Experimental results

- YMnO3 (hexagonal, P63cm, 30 atoms per cell, diffraction): cell volume V (experimental) 372 Å³
- Ni(ReO4)2 (trigonal, P-3m1, 11 atoms per cell): cell volume V (experimental) 171 Å³